First-principles data

compound	space group	case	method	remark	highest optical phonon frequency at Γ [cm-1]	observed
Ga3AlSe4	P63mc	-	r2SCAN+rVV10	without LO-TO splitting	418	-
ordered Sb1.5As2.5Ga	R3m, #160	-	MACE-MPA-0 (machine-learned potential)	without LO-TO splitting	225	-
HfGe3Si2N8	R3m, #160	-	DFT-PBEsol	without LO-TO splitting	974	-
CuCo3Pt2	P2/m, #10	-	DFT-r2SCAN	without LO-TO splitting	267	-
La2Zn2AsSbO2	P4mm	+1.6% biaxial strain in the (001) plane	DFT-r2SCAN	without LO-TO splitting	396	-
Sc2FeCo3	P63/mmc	-	DFT-PBEsol	without LO-TO splitting	319	-
inverse spinel NFO	Imma, #74	-	r2SCAN+U	without LO-TO splitting	701	NiFe2O4 (inverse spinel, Fd-3m): highest zone-centre phonon 704 cm⁻¹ (single crystal, 300 K, polarized Raman spectroscopy)
InAlO3	P63/mmc, #194	-	DFT-r2SCAN	without LO-TO splitting	783	-
Sm2Ge2O7	C2/m	-	DFT-HSE06	without LO-TO splitting	947	-
Fe2Ga3	P-3m1	-	HSEsol	without LO-TO splitting	289	-
Ru3Pt2Ni	P4/mmm	-0.75% biaxial strain in the (100) plane	DFT-PBEsol	without LO-TO splitting	259	-
CaLa2Te3	P-3m1, #164	applied [0001]–[1-100] shear of +3.6%	HSE03	without LO-TO splitting	187	-
In4Sb3Bi	P-43m	-	DFT-r2SCAN	doubtful: differences from other cells or methods may come from unequal k-meshes, smearings or other settings; without LO-TO splitting	168	-
η-AuSn4	Ccce	-0.8% uniaxial strain along [100]	DFT-r2SCAN	without LO-TO splitting	137	-
Ba2SeS2	C2/m	-	DFT-r2SCAN	without LO-TO splitting	244	-
Bi2NiPtO6	R3, #146	-	r2SCAN+U	without LO-TO splitting	631	-
ReSTe	P-6m2, #187	-	rVV10	without LO-TO splitting	365	-
stillwellite-type lead borophosphate	-	-	DFT-r2SCAN	has imaginary modes; without LO-TO splitting	1171	-
K2NaRhI4Br2	C2/m, #12	-	DFT-r2SCAN	without LO-TO splitting	237	-
Ni2CuAl6	Immm, #71	-	DFT-PBEsol	without LO-TO splitting	335	-
InGeSe	R-3m	-	r2SCAN+rVV10	without LO-TO splitting	279	-
Cd4Cu4S7Se	P3m1, #156	-	PET-OMAD-S (machine-learned potential)	without LO-TO splitting	312	-
SrSbBiO6	P312, #149	-	optPBE-vdW	without LO-TO splitting	601	-
ordered Sr0.5Ca0.5F2	I41/amd, #141	-	DFT-r2SCAN	without LO-TO splitting	376	-